HSE06+D3 gives C10H2Br2O2S2 (C2/c, monoclinic) a computed band gap of 1.78 eV. DFT (r2SCAN) predicts that Dy3SnC (Pm-3m) (remark: 4f levels left out) has a computed band gap of 0.00 eV. HSE06, corrected for spin-orbit coupling gives cubic SnCsCl3 (Pm-3m, cubic) a computed band gap of 1.07 eV. In the lab, it shows a band gap of 2.83 eV (cubic perovskite, powder, 300 K, UV-visible diffuse reflectance). BEEF-vdW predicts that Sn4In2CuAu (P3m1, trigonal) has a computed band gap of 0.00 eV. HSE12 gives NaGeSb (P3m1, trigonal) a computed band gap of 0.48 eV. DFT (r2SCAN) predicts that PtCoGe2 (P2_1/m, monoclinic) has a computed band gap of 0.00 eV. hybrid DFT (HSE06) gives Cu3AsSSe3 (Cm, monoclinic) a computed band gap of 0.00 eV. r2SCAN+D3(BJ) predicts that CoAsO4 (C2/m, monoclinic) (biaxially strained by +2.4% in the (100) plane) has a computed band gap of 1.73 eV.